DFT results

Q: What does r2SCAN give for LiRu2Ir [P3m1]?
A: The 300 K resistivity of 8-nm-wide square nanowires calculated with the r²SCAN functional is 14.1 μΩ-cm.

Task: estimate the PBEsol on HSE06 bands + SOC result for MgGeN2 [#160] (ε_biax = -0.75% in the (0001) plane).
Answer: electron mobility averaged over all directions at room temperature 870.4 cm²/(V s), mean electron mobility in the plane of strain at room temperature 964.2 cm²/(V s) and mobility of electrons along the normal to the strained plane at room temperature 682.9 cm²/(V s)

Q: What does r²SCAN, from the optical spectrum give for Ti2Cu2In [#127] (wavelength: 300, thickness: 10)?
A: The free-carrier plasma frequency ωp is 2.24 eV.

Task: estimate the PBE+D3(BJ) result for a 2D sheet of Bi2Te2Se [#166] (2 ML).
Answer: cleaving energy 0.45 J/m^2

Q: What does PBEsol with spin-orbit coupling in second variation give for ThMnSi [#62]?
A: The magnetic anisotropy energy density K from PBEsol is 2.81 MJ/m³, the MCA energy per magnetic site at the PBEsol level is 1.083 meV and the orbital moment mL of the most magnetic atom calculated with PBEsol is -0.015 Bohr magnetons.

Task: estimate the HSE06 with spin-orbit coupling result for TlGe3TeI5 [#156].
Answer: bandgap calculated using HSE06 with SOC 0.71 eV, HSE06 spin splitting at the valence band maximum 183 meV, proportion of spin along one axis at the top of the valence band (HSE06 functional) 50 %, HSE06 overall share of valence-band-edge spins along a single axis 50 % and HSE06 spin splitting at the conduction band minimum 3 meV

Q: What does PBEsol give for CaPd2P2 [Fmmm]?
A: The unit cell dimension a is 5.834 Å, the b lattice parameter is 5.819 Å, the c-axis lattice parameter is 9.606 Å, the density ρ is 6.414 g cm⁻³, the mean nearest-neighbour (NN) spacing is 2.469 Å and the average bond length from Ca to its 16 closest atoms is 3.137 Å.

Q: What does PBEsol give for MgZn2SSe2 [#119]?
A: The C13 is 52.37 GPa, the C33 is 85.42 GPa, the C44 is 28.72 GPa, the Poisson's ratio from the Hill-averaged bulk and shear moduli is 0.336, the polycrystalline P-wave velocity is 4.683 km s⁻¹ and the transverse sound velocity vt of the polycrystalline aggregate is 2.330 km s⁻¹.

Q: What does PBE give for InGaS3 [#161] (+1.5% shear, axes [11-20] and [1-100])?
A: The ΔE vs. the undeformed cell is 0.333 meV per atom and the shear stress is 0.324 GPa.

Q: What does r²SCAN+U give for NiNb2O6 [#60]?
A: The density ρ is 5.61 g cm⁻³ and the energy relative to competing phases is -41 meV per atom.

Q: What does r2SCAN give for Mg2Ga2Al [#139]?
A: The formation energy is -0.01 eV per atom.

Task: estimate the HSE06 result for Na3BN2 [#136].
Answer: calculated energy band gap 2.61 eV

Q: What does r²SCAN+rVV10 give for Na2SnS3 [#12]?
A: The formation energy is -1.05 eV per atom.

Q: What does PBEsol give for anti-CdI2-type Ta2C?
A: The formation energy is -0.67 eV per atom.
In experiments on it, the formation enthalpy is -202.92 kJ/mol, or -0.70105 eV/atom (298 K).

Q: What does r2SCAN give for PdSn2 [#225]?
A: The density ρ is 8.36 g cm⁻³, the energy relative to competing phases is -4 meV per atom, the E_coh per atom is 3.85 eV per atom and the electronic density of states at the Fermi level N(EF) is 0.35 per eV per atom.

Q: What does r2SCAN give for Cs2Au [#63]?
A: The majority-minus-minority spin polarisation of the current is 0.0 %.

Q: What does r2SCAN give for CaNb2N2 [#164]?
A: The density ρ is 6.13 g cm⁻³, the energy relative to competing phases is 164 meV per atom, the E_coh per atom is 5.92 eV per atom and the electronic density of states at the Fermi level N(EF) is 0.61 per eV per atom.

Q: What does r²SCAN+rVV10 give for Ge5As2Te [#44]?
A: The net spin moment is 0.00 μB per atom.

Task: estimate the PBEsol result for half-Heusler ZrNiSn [#216] (remark: doubtful).
Answer: average volume per atom 18.6 Å3/atom
In experiments on ZrNiSn (F-43m), the volume is 18.91 Å³/atom (diffraction).

Task: estimate the r2SCAN result for ReBeGa2 [I4/mmm].
Answer: formation energy 0.03 eV per atom

Q: What does PBEsol give for SrSn2P2 [#164]?
A: The average volume per atom is 26.2 Å3/atom.

Q: What does HSE06+D3 give for PdP2 [#15]?
A: The calculated energy band gap is 0.88 eV.
When PdP2 (C2/c) is measured, the band gap is 0.65 eV.

Q: What does vdW-DF-cx give for anduoite (RuAs2) (ε_biax = -1% in the (001) plane)?
A: The calculated direct band gap is 0.822 eV.

Task: estimate the PBEsol result for MnO(OH) [#8].
Answer: net spin moment 0.00 μB per atom

Q: What does PBE give for Li3Hg [#194] (wavelength: 300, thickness: 10)?
A: The minimum plasma frequency over polarization directions is 5.40 eV, the reflectance R at λ = 300 nm is 64 %, the plasmonic quality factor −ε1/ε2 at 300 nm is 1.55, the lightness L* is 94, the a* value is 1 and the b* value is -2.

Task: estimate the PBEsol result for NbW3 [#123].
Answer: compression modulus 287 GPa

Q: What does r²SCAN+D4 give for 1T'''-MoS2?
A: The exfoliation energy per unit area is 19.8 meV/Å^2.

Q: What does r²SCAN+rVV10 give for ZnPtO3 [#148]?
A: The density ρ is 9.55 g cm⁻³, the energy relative to competing phases is 28 meV per atom and the E_coh per atom is 4.32 eV per atom.

Task: estimate the r2SCAN result for TlCrSe2 [#166].
Answer: net spin moment 0.75 μB per atom

Q: What does PBEsol give for RaCaSb [#139]?
A: The average volume per atom is 37.9 Å3/atom.

Q: What does vdW-DF give for the neutral chlorine vacancy (V_Cl) in B1 LiCl (54 atoms per supercell)?
A: The calculated largest energy gap near the Fermi level is 3.892 eV and the calculated gap between the highest occupied and lowest unoccupied levels is 1.030 eV.
Measurements on undoped LiCl (Fm-3m) find an optical gap of 8.6 eV (lowest absorption peak).

Q: What does r²SCAN+U give for Mg2CoMoO6 [#146]?
A: The density ρ is 4.71 g cm⁻³ and the energy relative to competing phases is 50 meV per atom.